Computed values

Hf2CN4 (No. 164) (-2% uniaxial strain along [0001]) was studied in vdW-DF-cx, where its calculated smallest direct gap equals 2.605 eV.
Within r2SCAN+rVV10 with HSE06 band edges, a Ta2C(0001)/rhombohedral InSe(0001) Schottky contact (remark: this method failed a lab check: a barrier's change between two metals on one substrate) is found to have an electron barrier of 0.57 eV and a hole barrier of 0.55 eV.
Dilute-limit As incorporation in WGe2 (tungsten digermanide) (No. 139) was studied in r²SCAN (remark: it replaces Ge), where its heat of solution at saturation equals 0.45 eV and its change of volume equals 1.1 Å³ per solute atom.
Within vdW-DF3-opt1, nevskite (BiSe) (P-3m1) is found to have a volume of 29.3 Å³ per atom. Measurements on BiSe (Fm-3m) find a volume of 26.87 Å³/atom (diffraction).